DFT results

Formula & Space group & System & Method & Remark & Result & measured \\
\hline
chalcopyrite CuGaS2 & I-42d & - & DFT-r2SCAN & signs depend on the cell's orientation & piezoelectric coefficient e14 0.08 C/m²; piezoelectric coefficient e36 0.09 C/m² & - \\
Ta2GaC(0001)/Li2CN2(101) interface & - & - & r²SCAN+rVV10 with HSE06 band edges & this method failed a lab check: a barrier's change between two metals on one substrate & ΦBn 1.98 eV; ΦBp 2.94 eV & - \\
Y2Cu7 & R-3m & - & DFT-r2SCAN & - & ρλ along the worst axis 15.5 ×10⁻¹⁶ Ω m² & - \\
Pd3Zn2Al & Cmmm & - & DFT-HSE06 & - & lowest zone-center optical phonon frequency (negative if imaginary) 43.63 cm⁻¹ & - \\
CaMgGe & Pnma & - & DFT-r2SCAN & - & average phonon frequency ⟨ω⟩ 173 cm⁻¹; θD (from mean phonon frequency) 331 K; max. phononic bandgap width 0 cm⁻¹; zero-point energy 32.1 meV atom⁻¹; specific heat at constant volume at 298 K 0.513 J g⁻¹ K⁻¹ & - \\
TiNb & P-6m2 & 3 + 3 superlattice & r²SCAN+rVV10 & - & DOS near EF (about ±0.4 eV) 1.301 states/eV per atom & - \\
BiTiNbO6 & P1 & - & r²SCAN+rVV10 & - & E_form -2.68 eV/atom & - \\
AgIn2AsTe2 & I-4m2 & - & HSE06+D3 & - & cell volume per atom 30.6 Å^3/atom & - \\
La2RuRh3 & P63/mmc & - & DFT-r2SCAN & - & mean Bader atomic volume of lanthanum 19.5 Å3; mean Bader atomic volume of ruthenium 18.2 Å3; mean Bader atomic volume of rhodium 18.4 Å3 & - \\
KBa4Sr3Ir4Ta4O24 & P-43m & - & DFT-r2SCAN & - & bulk modulus 194 GPa & - \\
FeIn(BO3)2 & R-3 & - & DFT-HSE06 & - & largest sphere-integrated Fe moment magnitude 4.12 μ_B & - \\
melt-quenched amorphous Ge15Sb20Se65 & - & - & r²SCAN+rVV10 & a learned potential made the glass; this method failed its lab check; its conductivities tend to be low & κ at 300 K in the Allen-Feldman model 0.146 W/mK; thermal diffusivity D at T = 300 K 0.113 mm²/s & - \\
CoIr & P-6m2 & - & the RPA on formation and cohesion (on r²SCAN's orbitals) & - & RPA cohesive energy 5.81 eV/atom & - \\
Er2OS2 & P21/c & - & DFT-r2SCAN & - & electron Fröhlich parameter αe 3.26; polaronic binding energy of a conduction electron 149 meV; electron effective mass including polaronic renormalisation 5.6 mₑ; hole Fröhlich coupling constant 2.01; polaron binding energy for holes 91 meV & - \\
fluorite-type PtSn2 & - & -1% biaxial strain parallel to (111) & PET-OMAD-S (machine-learned potential) & - & cell volume per atom 22.3 Å^3/atom & unstrained PtSn2 (Fm-3m): volume = 22.19 Å³/atom (diffraction) \\
Ba3Pb2(BO3)3Br & C2221 & - & DFT-r2SCAN & - & mh* along c 1.1 mₑ; hole eff. mass (a direction) 1.1 mₑ; hole effective mass along [010] 2.2 mₑ & - \\